Simulation summary

| Formula | Space group | System | Method | Remark | Result | measured |
|---|---|---|---|---|---|---|
| PuAs | Fm-3m | - | r2SCAN+rVV10 | - | 400–700 nm absorption cross section per volume of a sphere in water in the small-particle limit 14 μm²/μm³; 700–1350 nm absorption cross section per volume of a sphere in water in the small-particle limit 7.3 μm²/μm³ | - |
| Na3Fe2SnO6 | No. 5 | - | HSE06 | - | largest sphere-integrated Fe moment magnitude 4.05 Bohr magnetons; largest sphere-integrated O moment magnitude 0.14 Bohr magnetons | - |
| Na2Fe2OSe2 | No. 139 | - | r2SCAN | - | maximum spin moment within an atomic sphere 3.22 Bohr magnetons; total energy of the lowest non-AM ordering minus that of the lowest AM ordering -51 meV per magnetic atom | ordered moment = 3 μB (powder, for Fe, 57Fe Mössbauer hyperfine field extrapolated to 0 K) |
| Ca2AlNbO6 | No. 87 | at the lattice parameters of Sr2AlNbO6 | HSE06 | - | min. optical phonon freq. at Γ (imag. as negative) -106.0 cm^-1 | - |
| SrRuZn3 | No. 221 | - | r2SCAN | - | unscreened Drude plasma energy 4.09 eV; lowest plasmon excitation energy 12.34 eV; solar absorptance α_s (opaque) 48 %; daylight transmission at 10 nm thickness 52 %; interband ε_2 averaged over 800–2500 nm 22 | - |
| HoAl | No. 57 | - | r2SCAN | - | spectral extent of optical hyperbolicity 0.00 eV; interband ε_2 averaged over 800–2500 nm 42 | - |
| YCoSn | No. 62 | - | r2SCAN | - | bulk elastic modulus 78 GPa | - |
| Sr2LaSbO6 | No. 148 | - | r2SCAN | - | per-atom electron population of the occupied Sb(5p) states 1.1; occupied Sb 5p band centre relative to the VBM -3.66 eV; per-atom electron population of the occupied O(2p) states 5.1; occupied O 2p band centre relative to the VBM -1.43 eV | - |
| In2TeS4 | No. 12 | - | vdW-DF2 | without LO-TO splitting | ω_max(Γ) 309 cm^-1 | - |
| Tl2FeP2O6 | No. 12 | - | r2SCAN+U | - | d_NN(P–O) 1.53 angstrom; d_NN(Fe–O) 2.08 angstrom; d_NN(Tl–O) 2.90 angstrom | - |
| Ti3N2 | No. 71 | - | r2SCAN | - | volumetric mass density 5.03 g/cc; energy relative to competing phases 4 meV atom⁻¹; cohesive energy of the solid 6.40 eV per atom; DOS at the Fermi level 0.46 per eV per atom | - |
| Zr3CoNiRhAl3 | No. 174 | - | r2SCAN | - | mean Bader effective charge Q_B of Zr 1.50 e; mean Bader effective charge Q_B of Co -1.92 e; mean Bader effective charge Q_B of Ni -2.99 e; mean Bader effective charge Q_B of Rh -2.51 e; mean Bader effective charge Q_B of Al 0.97 e | - |
| RbH2I3O9 | No. 1 | - | r2SCAN | - | m_e* 2.40 mₑ | - |
| CuHgF4 | I4/mcm | - | r2SCAN | - | electron effective mass m_n* (density of states) 0.46 mₑ; effective density of states at the conduction band edge at 300 K 7.9e+18 per cm³; CB1–CB2 separation within the CBM spin channel 0.47 eV; hole effective mass 49 mₑ; hole density-of-states effective mass 22 mₑ; effective density of states in the valence band at 300 K 2.5e+21 per cm³ | - |
| Au5AlSn2 | No. 12 | - | r2SCAN | - | V/N 20.4 A^3/atom | - |
| As_Ge or As_Si at the Si0.5Ge0.5/Si(001) interface | - | areal density 1.69 × 10¹⁴ cm⁻² | r2SCAN | the alloy is an ordered stand-in | energy on the substitutional site in the interior of Si relative to the main interface site -0.01 eV; substitutional dopant energy in the sixth silicon atomic layer from the interface, referenced to the primary interface site 0.00 eV; energy for Si-site substitution in the third atomic layer of Si with respect to the main interfacial site 0.00 eV; dopant energy on the Si lattice site in the second Si atomic layer from the interface, relative to the primary interface site 0.03 eV; ΔE vs. main interface site (Si site, atomic layer 1 of Si) 0.05 eV; energy of the Ge-site substitutional defect in the first atomic layer on the Si0.5Ge0.5 side, relative to the primary interface site 0.05 eV | - |
| BaGaO(BO3) | No. 56 | - | r2SCAN | - | energy above the convex hull 2 meV atom⁻¹; cohesive energy of the solid 5.88 eV per atom; volumetric mass density 4.26 g/cc | - |
| Ca3Zn3Ga | No. 12 | - | r2SCAN | - | Ca 3d contribution to N(E_F) in states per eV per Ca atom 0.61; Zn 3d contribution to N(E_F) in states per eV per Zn atom 0.008; Ga 4s contribution to N(E_F) in states per eV per Ga atom 0.023; Ga 4p contribution to N(E_F) in states per eV per Ga atom 0.59 | - |
| MnPd8 | No. 139 | - | r2SCAN | - | volumetric mass density 11.22 g/cc; energy relative to competing phases -8 meV atom⁻¹; cohesive energy of the solid 4.19 eV per atom; DOS at the Fermi level 0.82 per eV per atom | - |
| LaAgCdP2 | No. 156 | V_{P}^0 (next to 3 Ag, 1 Cd and 3 La), 45 atoms/cell | HSE06 | doubtful | cell spin magnetic moment 0.250 Bohr magnetons; maximum spin magnetic moment on a single atom 0.023 Bohr magnetons | - |
| filled skutterudite CeRu4P12 | - | - | r2SCAN | may be too low, without LO-TO splitting | max. phonon frequency 478 cm^-1 | - |
| Sc2Sn2O5 | No. 15 | - | r2SCAN+rVV10 | - | V/N 15.4 A^3/atom | - |
| Ir4Cu | No. 87 | - | PET-OMat-S (machine-learned potential) | - | elastic stiffness coefficient c44 161.6 GPa; Poisson's ratio (Voigt–Reuss–Hill average) 0.293; aggregate compressional wave velocity V_P 4.865 km/s; S-wave velocity of the polycrystalline material 2.634 km/s; Debye temperature derived from elastic moduli 362.6 K | - |
| MoCr5 | No. 65 | - | r2SCAN | - | shear modulus μ 117 GPa; modulus of elasticity 268 GPa; transverse contraction ratio 0.15; volumetric mass density 7.38 g/cc; bulk modulus (K) 127 GPa; universal anisotropy 0.22 | - |